Simulation summary

Task: estimate the r²SCAN+rVV10 result for Pnma PtGe(101) on P-3m1 Ge2Sb2Te5(0001) (remark: this method failed a lab check: work of separation).
Answer: work of separation 0.92 J/m²

Task: estimate the r²SCAN+rVV10 shifted to the HSE06 gap result for C12H24Si3 (Fdd2).
Answer: onset of direct absorption at 1 per μm 5.95 eV, calculated onset above band gap 0.08 eV, onset of direct absorption at 10 per μm 5.96 eV, direct absorption at 589 nm 0.00 per μm and efficiency of an ideal solar cell 0.5 μm thick by direct absorption 0.0 %

Q: What does r2SCAN give for FeIr4 (I4/m)?
A: The volume is 14 Å³ per atom.

Q: What does r²SCAN with HSE06 band edges give for a substitutional Cr impurity at the Sb site (Cr_{Sb}) in Na3SbO3 (I-43m) (optimal growth conditions for forming the defect)?
A: The formation energy with Fermi level at valence band top (charge +2) is 0.31 eV, the formation energy with Fermi level at valence band top (charge +1) is 0.06 eV, the formation energy with Fermi level at valence band top (charge 0) is 1.26 eV and the formation energy with Fermi level at valence band top (charge -1) is 4.49 eV.

Q: What does r²SCAN+rVV10 give for Y5Te5S2 (C2/m)?
A: The elastic constant (C11) is 99.3 GPa, the elastic constant (C12) is 48.9 GPa, the elastic constant (C13) is 41.5 GPa, the elastic constant (C22) is 106 GPa, the elastic constant (C23) is 38.1 GPa and the elastic constant (C33) is 109 GPa.

Q: What does r2SCAN give for CrIrAl2 (Fm-3m)?
A: The electrons per atom (filled shells, Cr 3d) is 5.2, the band centre from the Fermi level (filled shells, Cr 3d) is -2.99 eV, the electrons per atom (filled shells, Ir 5d) is 8.2, the band centre from the Fermi level (filled shells, Ir 5d) is -3.99 eV, the electrons per atom (filled shells, Al 3p) is 2.2 and the band centre from the Fermi level (filled shells, Al 3p) is -4.90 eV.

Q: What does r²SCAN+rVV10 shifted to the HSE06 gap give for InSbS (C2/m)?
A: The refractive index at long wavelengths is 2.95, the electronic permittivity is 8.68, the refractive index at 589 nm is 3.55, the birefringence at long wavelengths is 0.289, the birefringence at 589 nm is 0.671 and the onset of direct absorption at 1 per μm is 1.94 eV.

Task: estimate the r²SCAN+U result for Nb3V(PO4)6 (P1).
Answer: site moments (V) 1.54 μB

Task: estimate the r2SCAN result for Ti2Pd3Cu3 (R32).
Answer: mean interband ε2 from 800 to 2500 nm 15

Q: What does HSE06 give for Rb2RuBr2F4 (P-1)?
A: The calculated least direct gap is 2.13 eV.

Task: estimate the r2SCAN result for V12AlSn3 (Pmmm).
Answer: energy of formation -0.1 eV per atom

Q: What does PBEsol give for magnesium metastannate (Cmcm)?
A: The lowest optical phonon at the zone centre (negative if imaginary) is -66.03 cm⁻¹, the mean electronic relative permittivity is 4.257 and the long-wavelength refractive index (mean over directions) is 2.063.

Q: What does r2SCAN give for Na3Cd2SbO6 (C2/m)?
A: The electron mass (at 2° from the normal to the ab plane) is 0.37 m_e and the electron mass (across that direction) is 0.30 m_e.

Q: What does r2SCAN give for YScZn17 (R3m)?
A: The energy of formation is -0.2 eV per atom.

Q: What does GW (G₀W₀@HSE06) give for Ag2InGaTe4 (I-42m)?
A: The calculated band gap is 0.9 eV.
When AgGa0.5In0.5Te2 (alloy, I-42d) is measured, the band gap is 1.12 eV (film, 295 K, optical absorption edge).

Task: estimate the r2SCAN result for Sc3Ni4Si4 (Immm).
Answer: mean on site force constant (Sc) 146 N/m, mean on site force constant (Ni) 143 N/m and mean on site force constant (Si) 181 N/m

Task: estimate the r²SCAN+U result for Li6CuCl8 (I4/mmm).
Answer: mean spins with what they induce (Cu) 1 μB

Q: What does HSE06 give for Zn3Se2S(010) surface (Cc) (outermost layer Zn2SeS, subsurface Zn2Se2, from the bulk band edges)?
A: The surface ionization energy is 6.3 eV.

Task: estimate the r²SCAN shifted to the HSE06 gap result for Eu5(BO3)3Cl (C222_1).
Answer: refractive index at long wavelengths 1.93, electronic permittivity 3.74, refractive index at 589 nm 2.05, birefringence at long wavelengths 0.030, birefringence at 589 nm 0.060 and onset of direct absorption at 1 per μm 2.46 eV

Task: estimate the r2SCAN result for CaNi2Al (P63/mmc).
Answer: wavelength (dip in reflectance) 560 nm and reflectance (dip in reflectance) 48 %

Q: What does HSE06+SOC give for mobile electrons in Sr3Al3N5 (P-1)?
A: The highest power factor over relaxation time (300 K) is 2.3 ×10¹⁰ W/(m K² s), the highest power factor over relaxation time (600 K) is 6.4 ×10¹⁰ W/(m K² s) and the highest power factor over relaxation time (900 K) is 11 ×10¹⁰ W/(m K² s).

Task: estimate the r²SCAN+rVV10 result for the 121Sb Mössbauer spectrum of La2CoZnSb (P4/mmm).
Answer: isomer shift against InSb (Sb) 0.94 mm/s, quadrupole coupling (Sb) -0.58 mm/s, field gradient Vzz (Sb) 1.31 ×10²¹ V/m² and field gradient's asymmetry (Sb) 0.00

Task: estimate the r²SCAN+rVV10 result for TlIn2PuI6 (R3).
Answer: net moment 0.5 μB per atom

Q: What does r2SCAN give for MgBeSe2 (I-42d)?
A: The density is 3.72 g/cm³, the energy above competing phases is 44 meV/atom and the cohesive energy is 3.80 eV/atom.

Task: estimate the r2SCAN result for BaTa4O11 (P6_322).
Answer: mean Bader basin volume (Ba) 22.4 Å³, mean Bader basin volume (Ta) 9.1 Å³ and mean Bader basin volume (O) 13.6 Å³

Task: estimate the r²SCAN+rVV10 result for tetragonal zirconium trialuminide (001) deposited on orthorhombic beryllium aluminate (010).
Answer: shortest distance across 2.14 Å and interface dipole 0.764 eV

Q: What does r2SCAN give for Sc2CuAu (P4/mmm)?
A: The absorption of a small sphere in water (400 to 700 nm) is 26 μm²/μm³ and the absorption of a small sphere in water (700 to 1350 nm) is 9.2 μm²/μm³.

Task: estimate the r²SCAN+rVV10 result for tetragonal iridium oxide (110) deposited on tetragonal indium(001).
Answer: work of separation 2.67 J/m², shortest distance across 2.18 Å and contact potential 2.19 eV

Q: What does r2SCAN give for Ti3Ga2Al (C2/c)?
A: The resistivity times mean free path along worst axis is 36.5 ×10⁻¹⁶ Ω m².

Task: estimate the r2SCAN result for Sc2MgRh (P4/mmm).
Answer: colour CIELAB (L*) 77, colour CIELAB (a*) -2, colour CIELAB (b*) 13 and colour CIELAB (C*) 14

Q: What does PBEsol give for ZrFe4Au (F-43m) (-1% (001) biaxial strain)?
A: The volume is 13 Å³ per atom.

Task: estimate the HSE06+D3 result for Cu2CdSnTe3S (Cm).
Answer: bulk modulus in HSE06 59 GPa, shear modulus in HSE06 22 GPa, Young's modulus in HSE06 58 GPa, mean sound speed 2.123 km/s and shear modulus of the softest plane and direction 12.8 GPa